First-principles data

Calculations on YbScAs [P-62m] (no spin) with r2SCAN yield a V/N of 22.0 Å³/atom.
Calculations on CeRh5As3 [Cmcm] with PBE yield an E_f of -0.61 eV per atom.
With r2SCAN+rVV10, we obtain for Fe3S4 [C2/m] a maximum local moment m_max of 3.37 μB, a magnetisation μ_0M of 0.01 T and a spin polarization ratio at the Fermi energy (absolute value) of 31 %. When Fe3S4 (Fd-3m) is measured, the ordered moment is 3.25 μB (for Fe, 10 K, neutron powder diffraction) and the net moment is 0.534 μB/atom (at 5 K, from the saturation magnetisation, on a powder of microcrystals).
Calculations on MgSb [P63/mmc] with r2SCAN yield a magnetic moment of 0.00 μB/atom.
With GFN1-xTB (tight binding), we obtain for Co2Ni3Si10 [R-3m] (-0.8% biaxial strain in the (0001) plane) a strain energy of 1.052 meV atom⁻¹ and an avg. in-plane stress (+ = tension) of -1.375 GPa.
Calculations on LuVOs2 [Pm-3m] with r2SCAN yield a compression modulus of 213 GPa.
Calculations on PbCl2-type CaF2 (temperature: 300) with r2SCAN+rVV10 yield a κ_L along the highest-κ direction at 300 K (r2SCAN, BTE) of 3.29 W/mK, a lowest principal lattice thermal conductivity at 300 K from the phonon Boltzmann equation with r2SCAN force constants of 3.08 W/mK, a κ_L anisotropy (max/min) at 300 K from the r²SCAN phonon BTE of 1.07, a κ_L (avg., isotopically pure, 300 K, r2SCAN-BTE) of 3.20 W/mK, a mode-averaged phonon linewidth normalized by frequency at 300 K in r2SCAN with van der Waals corrections of 3.8 % and a proportion of κ_lat due to interband phonon tunnelling at 300 K (r2SCAN with vdW interactions) of 20 %.
With r2SCAN, we obtain for ScNbB4 [P6/mmm] a majority-minus-minority spin polarisation of the current of 0.0 %.
With PBEsol, we obtain for Mg2LaTe3F [P-6m2] (under biaxial strain of +0.8% in the (0001) plane) a static relative permittivity of 20.1.
Calculations on tetragonal SiS2 [I-42d] with HSEsol yield a theoretical smallest direct gap of 4.030 eV.
Calculations on BeZnSe2 [R3m] ((0001)-plane biaxial strain: +1.5%, cell clamped out of plane) with PBEsol yield a hole conductivity effective mass (directional harmonic mean) of 0.323 m_0, a strain energy of 4.227 meV atom⁻¹ and an avg. in-plane stress (+ = tension) of 2.357 GPa.
With r2SCAN, we obtain for Ag5Ge [R32] a magnetic moment of 0.00 μB/atom.
With GFN1-xTB (tight binding), we obtain for InGa2Al2P5 [Imm2] (under biaxial strain of -2.4% in the (010) plane) a V/N of 21.9 Å³/atom.
Calculations on Zn2VN3 [Cmc21] with r2SCAN+rVV10 yield a ρ of 5.45 g/cc, a decomposition energy (negative if stable) of -113 meV atom⁻¹ and an energy of cohesion of 4.42 eV per atom.
Calculations on Ca3La3AlBi2 [P-62m] with r2SCAN yield a magnetic moment of 0.42 μB/atom.
With GFN1-xTB (tight binding), we obtain for SnSi5 [I-4m2] a softest optical mode frequency at q = 0 (negative if unstable) of 66.49 1/cm.
With r2SCAN+U, we obtain for MgMoO2(SeO4) [P21212] a theoretical E_g^dir of 3.76 eV.
With r2SCAN+rVV10, we obtain for Ga2SeS [P-6m2] (-3.6% biaxial strain in the (0001) plane) a hole conductivity effective mass (directional harmonic mean) of 0.386 m_0, a strain energy of 28.92 meV atom⁻¹ and an avg. in-plane stress (+ = tension) of -5.796 GPa.
Calculations on the (11-20) surface of B3P2Sb [P3m1] (8.5 Å film) with LDA yield an E_vac − E_VBM of 4.99 eV.
With DD-r2SCANH with spin-orbit coupling, we obtain for Rb2ZrBr6 [Fm-3m] a theoretical E_g of 4.95 eV.
With r2SCAN, we obtain for Ba3In2MoO9 [P-3m1] (remark: without LO-TO splitting) an ω_max(Γ) of 789 1/cm.
Calculations on InSb2Se4Br [P3m1] with r2SCAN+rVV10 yield a ρ of 5.64 g/cc, a decomposition energy (negative if stable) of 29 meV atom⁻¹ and an energy of cohesion of 3.04 eV per atom.
With DD-RSH-CAM with spin-orbit coupling, we obtain for ZnAl2SnAs4 [I-4] a theoretical E_g of 1.50 eV.
Calculations on Ga4Se3S [P3m1] with vdW-DF-cx yield a ρ of 4.78 g/cc and a decomposition energy (negative if stable) of 8 meV atom⁻¹.
Calculations on PtPoO4 [P21/c] with r2SCAN+rVV10 yield a V/N of 13.0 Å³/atom.
With r2SCAN+rVV10, we obtain for KScGeS4 [P21] an E_f of -1.34 eV per atom.
With r2SCAN, we obtain for NaGa(SeO3)2 [Pnma] an E_f of -1.37 eV per atom.
Calculations on the (100) surface of TiPtIn [F-43m] with r2SCAN+rVV10 yield a surface energy γ of 1.56 J/m².
With PBE, we obtain for YbIr3B2 [P6/mmm] a magnetic moment of 0.03 μB/atom.
With a symmetry test for polarity (on r2SCAN's structure), we obtain for PbLu2F8 [C2/m] an ideal switching field of 0.0 MV/cm.
Calculations on α-Sn [Fd-3m] (uniaxial strain ε = -2.4% along [110]) with PBEsol yield a compression modulus of 45 GPa. Experimentally, unstrained Sn (α (diamond cubic), Fd-3m) has a bulk modulus of 42.6 GPa.
With r2SCAN+rVV10, we obtain for 2H-MoSSe [P63mc] (+2% biaxial strain in the (0001) plane) a theoretical E_g of 0.76 eV. Experiment gives MoSSe (P3m1) an optical gap of 1.78 eV (film, 1 layer, 0 K, photoluminescence of the neutral exciton).